Computed values

Task: estimate the r2SCAN+rVV10 result for an orthorhombic RuB<sub>2</sub> (001)/rhombohedral LiNbO<sub>3</sub> (11-20) junction (remark: this method failed a lab check: work of separation).
Answer: work of separation 1.75 J/m²

Q: What does r2SCAN give for tetragonal AuGe<sub>4</sub>Sr<sub>2</sub>Zn<sub>3</sub> (P-4m2)?
A: The mean interband ε2 from 800 to 2500 nm is 31.

Task: estimate the r2SCAN result for rhombohedral AuBa<sub>4</sub>Pd<sub>2</sub> (R-3m) (at the lattice parameters of Ca<sub>4</sub>Pd<sub>2</sub>Au).
Answer: density of states within about 0.2 eV of the Fermi level 0.332 states/eV per atom

Task: estimate the r2SCAN result for SrAlGe (P-6m2) (remark: metallic, and in good metals electrons carry most of the heat).
Answer: bulk over shear modulus 1.33, longitudinal sound speed 5.05 km/s, transverse sound speed 3.10 km/s, mean sound speed 3.42 km/s, Debye temperature 346 K and minimum lattice thermal conductivity 0.72 W/(m K)
In the lab, it shows a Debye temperature of 215 K (polycrystal, calorimetric, T^3 term of normal-state low-temperature heat capacity).

Q: What does r2SCAN+rVV10 give for orthorhombic Ba<sub>2</sub>MnSe<sub>2</sub>Te (Pnma)?
A: The electrons per atom (filled shells, Te 5p) is 5.2, the band centre from the valence band top (filled shells, Te 5p) is -1.90 eV, the electrons per atom (filled shells, Se 4p) is 5.3 and the band centre from the valence band top (filled shells, Se 4p) is -1.91 eV.

Q: What does r2SCAN+rVV10 give for monoclinic C<sub>14</sub>H<sub>12</sub>CdN<sub>4</sub>O<sub>5</sub>S<sub>2</sub> (C2/c)?
A: The bulk modulus is 18 GPa.

Q: What does SCAN give for tetragonal Hg<sub>2</sub>Mg<sub>3</sub>Se<sub>5</sub> (I-4m2)?
A: The formation energy is -0.9 eV/atom.

Q: What does r2SCAN give for M-EuO<sub>4</sub>Ta (calculated at 300 K)?
A: The lattice thermal conductivity is 5.6 W/(m K), the isotopically pure lattice thermal conductivity is 5.6 W/(m K), the lattice thermal conductivity in 100 nm grains is 4.0 W/(m K), the lattice thermal diffusivity is 2.2 mm²/s, the isochoric heat capacity is 2.52 MJ/(m³ K) and the heat capacity weighted anharmonic linewidth percent of frequency is 2.2.